formula  space group  case  functional  V/N [Å^3/atom]  expt.
Ba6HfSn3O14  Amm2  -  r²SCAN  15.5  -
Au2 In3 Pd1 Sc3  P-62m  -  r²SCAN  19.9  -
barium aluminum tantalate (Ba2AlTaO6)  Fm-3m  at 4 gigapascals  SevenNet-0 (machine-learned potential)  12.8  -
C9 Er8 Lu4  I-42d  spin-unpolarized  r²SCAN  16.2  -
Ac2 Ru1  Pnma  -  r²SCAN  36.3  -
K2CuIrH6  P-3m1  -  r²SCAN  13.8  -
C3 K1 Mn1 N3  Fm-3m  -  SevenNet-0 (machine-learned potential)  15.9  C3 K1 Mn1 N3 (P21/c): volume = 16.45 Å³/atom (293 K, diffraction)
Li3 Nb1 Te4  P-43m  -  PET-MAD-S 1.6 (machine-learned potential)  36.4  -
ScAlN2  P-3m1  -  PET-OMAD-S (machine-learned potential)  9.7  -
MgNi2Zn  I4/mmm  -  r²SCAN  12.4  -
Li5 Na1 O6  R32  -  r2SCAN50  8.8  -
SnCSi  Imm2  -  PBEsol  17.0  -